At the r²SCAN level, Mg3MoN4 in Pmn21, no. 31 (biaxially strained by -0.75% in the (010) plane) shows a V/N of 12.6 Å^3/atom.

According to GGA-PBEsol, TaP (tantalum phosphide) in I41md, no. 109 (under uniaxial strain of -3.6% in the [001] direction) has a minimum optical phonon frequency ω_min at the Γ point (imaginary modes negative) of 147.2 cm-1.

According to r²SCAN shifted to the HSE06 gap, K2MgO10P2W in P41212, no. 92 has a refractive index n (λ → ∞) of 1.69, an ion-clamped dielectric constant of 2.87, a RI at 589 nm of 1.72, a long-wavelength Δn of 0.026, a Δn at 589 nm of 0.028 and a reciprocal dispersive power of 36.

At the GGA-PBEsol level, Be5STe4 in R3m, no. 160 shows a minimum optical phonon frequency ω_min at the Γ point (imaginary modes negative) of 48.10 cm-1.

According to PET-MAD-S 1.6+D3(BJ) (machine-learned potential), bismuthinite (bismuth sulfide) (at p = 4 GPa) has a V/N of 22.8 Å^3/atom. In the lab, Bi2S3 (Pnma) at ambient pressure shows a volume of 25.11 Å³/atom (diffraction).

At the r²SCAN level, Fe5Ni4 in I4/mmm, no. 139 shows an elastic constant C11 of 336 GPa, an elastic constant C12 of 66.2 GPa, an elastic constant C13 of 164 GPa, an elastic constant C33 of 267 GPa, an elastic constant C44 of 109 GPa and an elastic constant C66 of 27.1 GPa.

At the r²SCAN+rVV10 level, Nb9O25V in P4/n, no. 85 shows a V/N of 13.5 Å^3/atom.

According to HSE, Ge on In's site next to Mo on In's site in bixbyite In2O3 in Ia-3 has a (+4/+3) defect level above the top of the valence band of 1.41 eV and a (+4/+3) defect level below the bottom of the conduction band of 1.20 eV.

According to GGA-PBEsol, Hg2Ag3 in C2/m has a minimum optical phonon frequency ω_min at the Γ point (imaginary modes negative) of 64.41 cm-1.

At the r²SCAN level, Ca2HfZrO6 in P21/c shows a nearest-neighbour Hf–O distance of 2.08 angstrom, a nearest-neighbour Zr–O distance of 2.10 angstrom and a nearest-neighbour Ca–O distance of 2.33 angstrom.

At the r²SCAN level, MoPd2Au in R3m shows a Mo 4d PDOS at E_F (states/eV/Mo atom) of 1.36, a Pd 4d PDOS at E_F (states/eV/Pd atom) of 0.63 and an Au 5d PDOS at E_F (states/eV/Au atom) of 0.12.

According to r²SCAN, As2MoNi in P63/mmc, no. 194 has a N(E_F) of 0.32 per eV per atom.

According to r²SCAN+rVV10, Ag2CeSe4Tl2 in C2/m, no. 12 has an electron occupation of the 4f subshell per cerium atom of 1.1, a VBM-referenced center of mass of the occupied Ce 4f partial DOS of -0.90 eV, an electron occupation of the 4p subshell per selenium atom of 4.5 and a VBM-referenced center of mass of the occupied Se 4p partial DOS of -2.19 eV.

According to SevenNet-0 (machine-learned potential), NbSbTa2 in Ama2, no. 40 has a Voigt–Reuss–Hill shear modulus of 73.50 GPa, a Young's modulus E in the Hill approximation of 196.9 GPa, a ν (Hill average) of 0.339, a longitudinal wave velocity of the polycrystalline aggregate of 4.851 km/s, a polycrystalline transverse sound velocity of 2.392 km/s and an elastic Debye temperature θ_D of 301.6 K.

According to r²SCAN, Al3O2Y6 in I4/mmm, no. 139 has an average DOS within approximately ±0.4 eV of the Fermi level of 0.478 states/eV per atom, a Voigt–Reuss–Hill shear modulus of 31.72 GPa, a Young's modulus E in the Hill approximation of 82.59 GPa, a C11 of 116.0 GPa, a C12 of 57.31 GPa and a C13 of 45.56 GPa.

At the r²SCAN level, Ag3Sn on c-BN (110) shows an interfacial energy per unit area (γ_int) of 3.61 J/m².

According to r²SCAN+D3(BJ), C28H10F8Se4 in P21/c (on the lattice of C28H10F8S4) (remark: doubtful) has a m_h* (harmonic average over directions) of 1.633 m_e.

At the r²SCAN+rVV10 shifted to the HSE06 gap level, K2AgNpCl8 in P2/m shows a refractive index n (λ → ∞) of 1.91, an ion-clamped dielectric constant of 3.65, a RI at 589 nm of 1.70, a long-wavelength Δn of 0.349, a Δn at 589 nm of 0.771 and a direct absorption edge (α = 1 μm⁻¹) of 1.53 eV.

According to r²SCAN+rVV10 with HSE06 band edges, a triclinic HfZrO4 (110) [baddeleyite (110)]/Sr4P2O (101) heterostructure has a valence-band offset (film minus the substrate) of -2.68 eV and a conduction-band offset (film minus the substrate) of 0.79 eV.

According to r²SCAN+rVV10 with HSE06 band edges, Cmc21 Sr2Nb2O7(010) on P-4m2 HgCdTe2(100) [zincblende (110)] has a valence-band offset (film minus the substrate) of -2.36 eV and a conduction-band offset (film minus the substrate) of 1.26 eV.

At the HSE level, CrFeIr2 in Pmmm, no. 47 (biaxially strained by +2% in the (001) plane) shows an average DOS within approximately ±0.2 eV of the Fermi level of 0.440 states/eV per atom and a spin polarization around the Fermi energy of -26.23 %.

According to r²SCAN, Ba5Ge6Pd6 in Im-3m, no. 229 has an Im ε_inter at ħω = 3 eV of 10 and an Im ε_inter at ħω = 5 eV of 5.6.

At the r²SCAN level, BaP2Rh2 in I4/mmm, no. 139 shows a compression modulus of 94 GPa.

At the r²SCAN+rVV10 with HSE06 band edges level, I-42d CuAlSe2(101) on I-42d CuBS2(101) shows a valence-band offset (film minus the substrate) of 0.11 eV and a conduction-band offset (film minus the substrate) of -0.32 eV.

According to GGA-PBEsol, AsCoRh2 in I4/mmm, no. 139 has an orbital contribution to the magnetic moment of the most magnetic element of 0.124 μB.

At the r²SCAN level, TiTaNb2Mo in P21/m shows a nearest-neighbour Ti–Mo distance of 2.69 angstrom, a nearest-neighbour Nb–Mo distance of 2.72 angstrom and a nearest-neighbour Ta–Mo distance of 2.75 angstrom.

At the r²SCAN+rVV10 level, C7H4N2F2 in P-1, no. 2 shows a hull distance of 361 meV atom⁻¹, an atomisation energy per atom of 5.20 eV/atom and a crystallographic density D_x of 1.64 g/cm3.

According to r²SCAN, As4HfNiPd3Zr2 in Pm, no. 6 has a G-modulus of 58.2 GPa, a tensile modulus of 153 GPa, a lateral contraction ratio ν of 0.31, a crystallographic density D_x of 8.86 g/cm3, an incompressibility K of 135 GPa and a universal anisotropy factor A_U of 0.19.

At the r²SCAN level, CaO6Ru2 in P-31m, no. 162 shows a phonon free energy at 50 K of 68 meV atom⁻¹, a phonon free energy at 100 K of 67 meV atom⁻¹, a phonon free energy at 200 K of 59 meV atom⁻¹, a phonon free energy at 298 K of 44 meV atom⁻¹, a phonon free energy at 600 K of -39 meV atom⁻¹ and a phonon free energy at 1000 K of -203 meV atom⁻¹.

According to r²SCAN+D3(BJ), Bi4S3Te3 in Cm, no. 8 (biaxially strained by -3% in the (0001) plane) has a V/N of 29.3 Å^3/atom.

At the r²SCAN level, AuSbAs2 in C2/m shows a compression modulus of 73 GPa.

At the r²SCAN+rVV10 with HSE06 band edges level, Eu at the In position (EuIn) in wurtzite indium phosphide (at the allowed chemical potentials that minimize its formation energy) shows a defect formation energy at mid-gap of 1.95 eV.